Computed values

tetragonal mercury selenide (space group I4/m, tetragonal) by DFT (r2SCAN) → volumetric mass density 7.00 g/cm3, decomposition energy (negative if stable) 64 meV per atom, energy of cohesion 1.69 eV atom⁻¹ [expt.: HgSe (F-43m): cohesive energy 344 kJ/mol, or 1.78 eV per atom (heats of formation); HgSe (sphalerite, F-43m): density 8.239 g/cm³ (298 K, X-ray density)]
Be2(BO3)F (space group R32) by DFT (PBE) → volumetric mass density 2.18 g/cm3, decomposition energy (negative if stable) -88 meV per atom, energy of cohesion 6.27 eV atom⁻¹
rhombohedral MnVTe₂ (space group R3̄m, rhombohedral) by r²SCAN+rVV10 → volumetric mass density 6.31 g/cm3, decomposition energy (negative if stable) 80 meV per atom, energy of cohesion 3.87 eV atom⁻¹
tetragonal Sc₂VIr₅B₂ (space group P4/mbm, tetragonal) by DFT (r2SCAN) → volumetric mass density 13.87 g/cm3, decomposition energy (negative if stable) 20 meV per atom, energy of cohesion 6.93 eV atom⁻¹, density of states at the Fermi level 0.24 per eV per atom
alpha-MoO₃·H₂O by r²SCAN+rVV10 → volumetric mass density 3.54 g/cm3, decomposition energy (negative if stable) 23 meV per atom, energy of cohesion 4.79 eV atom⁻¹ [expt.: density 3.4 g/cm³ (triclinic)]
cubic Co₆NiPt (space group Fm3̄m, cubic) by DFT (r2SCAN) → volumetric mass density 10.94 g/cm3, decomposition energy (negative if stable) 49 meV per atom, energy of cohesion 4.86 eV atom⁻¹, density of states at the Fermi level 0.69 per eV per atom
trigonal Ca₃O₂ (space group P3̄m1, trigonal) by r²SCAN+rVV10 → volumetric mass density 2.82 g/cm3, decomposition energy (negative if stable) 121 meV per atom, energy of cohesion 4.97 eV atom⁻¹, density of states at the Fermi level 0.21 per eV per atom
hexagonal CrRuCl₆ (space group P6̄2m, hexagonal) by r²SCAN+U → volumetric mass density 3.01 g/cm3, decomposition energy (negative if stable) 26 meV per atom
monoclinic Cs₂Pt₃Te₂O₁₂ (space group C2/m, monoclinic) by DFT (r2SCAN) → volumetric mass density 5.56 g/cm3, decomposition energy (negative if stable) 26 meV per atom, energy of cohesion 4.03 eV atom⁻¹
orthorhombic zirconium digermanide (space group Cmcm, orthorhombic) by DFT (r2SCAN) → volumetric mass density 7.18 g/cm3, decomposition energy (negative if stable) -43 meV per atom, energy of cohesion 5.10 eV atom⁻¹, density of states at the Fermi level 0.26 per eV per atom
tetragonal Cs₂RbHgF₅ (space group P4mm, tetragonal) by DFT (r2SCAN) → volumetric mass density 5.15 g/cm3, decomposition energy (negative if stable) 30 meV per atom, energy of cohesion 3.26 eV atom⁻¹
Sr2CrWO6 (space group I4/m) by r²SCAN+U → volumetric mass density 6.93 g/cm3
hexagonal ScAuGe (space group P6₃mc, hexagonal) by DFT (PBEsol) → volumetric mass density 9.567 g/cm3, average nearest-neighbor distance ⟨dNN⟩ 2.659 Å, a-axis lattice constant 4.311 Å, unit-cell parameter c 6.786 Å, mean Sc-site bond distance (CN = 12) 3.025 Å [expt.: a = 4.308 Å (Guinier powder X-ray diffraction)]
tetragonal LuCoGa₄Al (space group P4/mmm, tetragonal) by DFT (r2SCAN) → volumetric mass density 7.83 g/cm3, decomposition energy (negative if stable) 38 meV per atom, energy of cohesion 3.85 eV atom⁻¹, density of states at the Fermi level 0.27 per eV per atom
LaNiIr4 (space group Ima2) by DFT (r2SCAN) → volumetric mass density 15.69 g/cm3, energy of cohesion 6.59 eV atom⁻¹, density of states at the Fermi level 0.898 per eV per atom
monoclinic K₄Na₅Lu₉O₁₈ (space group C2/m, monoclinic) by DFT (r2SCAN) → volumetric mass density 6.95 g/cm3, decomposition energy (negative if stable) 19 meV per atom, energy of cohesion 5.74 eV atom⁻¹
rhombohedral Ti₂NbB₆ (space group R3̄m, rhombohedral) by DFT (PBEsol) → volumetric mass density 5.420 g/cm3, average nearest-neighbor distance ⟨dNN⟩ 1.961 Å, a-axis lattice constant 5.276 Å, unit-cell parameter c 9.666 Å, average nearest-neighbor distance around Ti (CN = 12) 2.383 Å, average nearest-neighbor distance around Nb (CN = 12) 2.388 Å
orthorhombic KMnO₂ (space group Pmc2₁, orthorhombic) by r²SCAN+U+rVV10 → volumetric mass density 4.02 g/cm3
trigonal Na₁₄Mn₂O₉ (space group P3̄, trigonal) by DFT (r2SCAN) → volumetric mass density 2.72 g/cm3, decomposition energy (negative if stable) 19 meV per atom, energy of cohesion 3.36 eV atom⁻¹
tetragonal LaNiSn₃ (space group I4mm, tetragonal) by DFT (r2SCAN) → volumetric mass density 7.64 g/cm3, energy of cohesion 4.20 eV atom⁻¹, density of states at the Fermi level 0.27 per eV per atom
hexagonal YPt₂B (space group P6₂22, hexagonal) by DFT (r2SCAN) → volumetric mass density 12.50 g/cm3, decomposition energy (negative if stable) -83 meV per atom, energy of cohesion 6.52 eV atom⁻¹, density of states at the Fermi level 0.20 per eV per atom
tetragonal CsSnBrCl₂ (space group P4/mbm, tetragonal) by r²SCAN+rVV10 → volumetric mass density 3.88 g/cm3, decomposition energy (negative if stable) 14 meV per atom, energy of cohesion 3.26 eV atom⁻¹
monoclinic Na₁₀Hg₂S₇ (space group C2, monoclinic) by DFT (r2SCAN) → volumetric mass density 3.05 g/cm3, decomposition energy (negative if stable) 41 meV per atom, energy of cohesion 2.76 eV atom⁻¹
rhombohedral LuAP (space group R3c, rhombohedral) by DFT (PBE) → volumetric mass density 7.98 g/cm3, decomposition energy (negative if stable) 72 meV per atom, energy of cohesion 6.60 eV atom⁻¹ [expt.: LuAlO3 (perovskite, Pnma): density 8.3 g/cm³ (single crystal, Ce-activated)]
MgPd6BBi (space group F-43m) by DFT (r2SCAN) → volumetric mass density 10.52 g/cm3, decomposition energy (negative if stable) 39 meV per atom, energy of cohesion 4.26 eV atom⁻¹, density of states at the Fermi level 0.56 per eV per atom
orthorhombic W₅Os₉Ga₂B₄ (space group Cmmm, orthorhombic) by DFT (r2SCAN) → volumetric mass density 18.29 g/cm3, decomposition energy (negative if stable) 89 meV per atom, energy of cohesion 7.28 eV atom⁻¹, density of states at the Fermi level 0.31 per eV per atom
half-Heusler LiAlSi, -2% biaxial strain in the (110) plane by DFT (PBEsol) → volumetric mass density 2.057 g/cm3, average nearest-neighbor distance ⟨dNN⟩ 2.517 Å, minimum first-shell distance around Li 2.521 Å, longest Li–neighbour distance in the first coordination sphere 2.546 Å, out-of-plane strain normal to (110) 0.836 %
monoclinic Mn₃ReO₆ (space group Pc, monoclinic) by DFT (r2SCAN) → volumetric mass density 6.94 g/cm3, decomposition energy (negative if stable) 104 meV per atom, energy of cohesion 5.27 eV atom⁻¹
tetragonal K₂Cd₂SnSb (space group P4mm, tetragonal) by DFT (r2SCAN) → volumetric mass density 4.70 g/cm3, decomposition energy (negative if stable) 26 meV per atom, energy of cohesion 1.98 eV atom⁻¹, density of states at the Fermi level 0.18 per eV per atom
orthorhombic Co₄NiPt (space group Amm2, orthorhombic) by DFT (r2SCAN) → volumetric mass density 11.74 g/cm3, energy of cohesion 4.92 eV atom⁻¹, density of states at the Fermi level 0.552 per eV per atom
orthorhombic bismuth selenobromide (space group Pnma, orthorhombic) by r²SCAN+rVV10 → volumetric mass density 6.22 g/cm3, decomposition energy (negative if stable) 19 meV per atom, energy of cohesion 2.86 eV atom⁻¹ [expt.: density 6.94 g/cm³ (298 K, X-ray)]
monoclinic Cs₂AgF₅ (space group C2/m, monoclinic) by DFT (r2SCAN) → volumetric mass density 4.78 g/cm3, energy of cohesion 3.20 eV atom⁻¹